Simulation summary

We ran DFT-HSE06 on CaAgGa3 [I-4m2, #119] (remark: without LO-TO splitting) and found that its top zone-centre optical mode is 234 cm^-1.

When CoB [Pnma, #62] (sheared by +4.5% between the [001] and [010] axes) is calculated with DFT-HSE06 (remark: without LO-TO splitting), the top zone-centre optical mode is 746 cm^-1.

We ran r²SCAN+rVV10 on Ga2AlAsSe3 [Cm, #8] (remark: without LO-TO splitting) and found that its top zone-centre optical mode is 421 cm^-1.

We ran DFT-r2SCAN on Ba2LiO3 [Immm] (remark: without LO-TO splitting) and found that its top zone-centre optical mode is 412 cm^-1.

When H2HgNCl [Pmma, #51] is calculated with rVV10 (remark: without LO-TO splitting), the top zone-centre optical mode is 3237 cm^-1.

When CaCu2GeS4 [I-42m, #121] is calculated with MACE-MPA-0 (machine-learned potential) (remark: without LO-TO splitting), the top zone-centre optical mode is 361 cm^-1.

We ran MEAM (force field) on Cu3Au-type MnNi3 (+2% uniaxial deformation along [110]) (remark: without LO-TO splitting) and found that its top zone-centre optical mode is 318 cm^-1.

When In5AlAs3Bi3 [P3m1, #156] is calculated with DFT-PBEsol (remark: without LO-TO splitting), the top zone-centre optical mode is 334 cm^-1.

We ran DFT-r2SCAN on NiHfN2 [I41/amd, #141] (remark: not the ground state; doubtful; without LO-TO splitting) and found that its top zone-centre optical mode is 610 cm^-1.

We ran r²SCAN+rVV10 on BaGd2Te4 [Pnma, #62] (remark: without LO-TO splitting) and found that its top zone-centre optical mode is 163 cm^-1.

When alpha-PbO2-type GeO2 [Pbcn] is calculated with DFT-r2SCAN (remark: without LO-TO splitting), the top zone-centre optical mode is 820 cm^-1. When GeO2 (rutile-type, P42/mnm) is measured, the highest zone-centre phonon is 873 cm⁻¹ (300 K, micro-Raman spectroscopy).

When TaNi5 [P-62m] (-1.5% uniaxial strain along [0001]) is calculated with DFT-HSE06 (remark: without LO-TO splitting), the top zone-centre optical mode is 308 cm^-1.